Computed values

Zn2Ir7La3 in #166 was studied in r²SCAN, where its formation energy per atom equals -0.68 eV atom⁻¹.

ReSn2S3Se3 in #8 was studied in rVV10, where its formation energy per atom equals -0.16 eV atom⁻¹.

InNi3 in #139 was studied in HSE06, where its formation energy per atom equals -0.02 eV atom⁻¹. Experiment gives InNi3 (P63/mmc) a formation enthalpy of -47.1 kJ/mol (at 298 K).

Within RPA@r2SCAN, CaIrO3-type aluminum(III) oxide in #63 is found to have a formation energy per atom of -3.12 eV atom⁻¹. Experimentally, Al2O3 (corundum, R-3c) has a formation enthalpy of -1675.7 kJ/mol (single crystal, 298.15 K, combustion calorimetry).

ordered ScIn0.5Al0.5 in #123 was studied in r²SCAN, where its formation energy per atom equals -0.51 eV atom⁻¹.

Within PBEsol, CuZrMg2 in #63 is found to have a formation energy per atom of 0.01 eV atom⁻¹.

Hf2CuAg3O6 in #173 was studied in r²SCAN, where its formation energy per atom equals -1.95 eV atom⁻¹.

SrLuCuTe3 in Cmcm was studied in r2SCAN+rVV10, where its formation energy per atom equals -1.36 eV atom⁻¹.

ordered CdTe0.2S0.8 in #119 was studied in r2SCAN+rVV10, where its formation energy per atom equals -0.71 eV atom⁻¹.

Mn6NO in #148 was studied in RPA@r2SCAN (remark: not the ground state; doubtful), where its formation energy per atom equals -0.23 eV atom⁻¹.

Within r²SCAN, GaCdCuCs2S4 in #46 is found to have a formation energy per atom of -1.02 eV atom⁻¹.

V3Mg4NaO12 in #122 was studied in r²SCAN, where its formation energy per atom equals -2.80 eV atom⁻¹.